Calculated properties

| Formula | Space group | Case | Theory | Remark | top zone-centre optical mode [cm⁻¹] | experiment |
|---|---|---|---|---|---|---|
| rhombohedral LaFClI | R3m | ε_biax = +0.75% in the (0001) plane | HSE06+D3 | without LO-TO splitting | 287 | - |
| SiGe9 | I-4m2 | +1.6% uniaxial strain along [110] | Tersoff (force field) | without LO-TO splitting | 429 | - |
| coesite (SiO2) | C2/c | - | r2SCAN meta-GGA | without LO-TO splitting | 1226 | SiO2 (P42/mnm): highest zone-centre phonon = 966.2 cm⁻¹ (Raman) |
| monoclinic Sc3Gd5O12 | P2_1/c | - | r2SCAN meta-GGA | without LO-TO splitting | 663 | - |
| orthorhombic Al5PtMoTi | Pmm2 | - | GGA-PBEsol | without LO-TO splitting | 389 | - |
| Au5Al3 | P4/mmm | - | PET-OMat-S (machine-learned potential) | without LO-TO splitting | 275 | - |
| tetragonal MnCoCaGe2 | I-4m2 | ε_biax = +0.5% in the (001) plane | r2SCAN meta-GGA | without LO-TO splitting | 247 | - |
| trigonal NiRbAsF6 | P3 | using the RbNiSbF6 cell parameters | GGA-PBEsol | without LO-TO splitting | 483 | - |
| tetragonal Ga2AgZr | P4/mmm | ε_biax = +3% in the (001) plane | GGA-PBEsol | without LO-TO splitting | 213 | - |
| MgZn5Te6 | P3m1 | -0.8% biaxial strain in the (10-10) plane | r2SCAN meta-GGA | without LO-TO splitting | 293 | - |
| orthorhombic Ag3AuSr4 | Pmm2 | - | SevenNet-0 (machine-learned potential) | without LO-TO splitting | 99 | - |
| tetragonal manganese distannide (MnSn2) | P4/mmm | - | PET-OMat-S (machine-learned potential) | not the ground state; without LO-TO splitting | 184 | - |
| orthorhombic PdTa5 | Cmmm | - | GGA-PBEsol | without LO-TO splitting | 185 | - |
| monoclinic Gd5As2O10I | C2/m | - | r2SCAN meta-GGA | without LO-TO splitting | 771 | - |
| Na2ZnO2 | P21/c | - | r2SCAN meta-GGA | without LO-TO splitting | 607 | - |
| hexagonal AlAu | P-6m2 | - | N12 | without LO-TO splitting | 239 | - |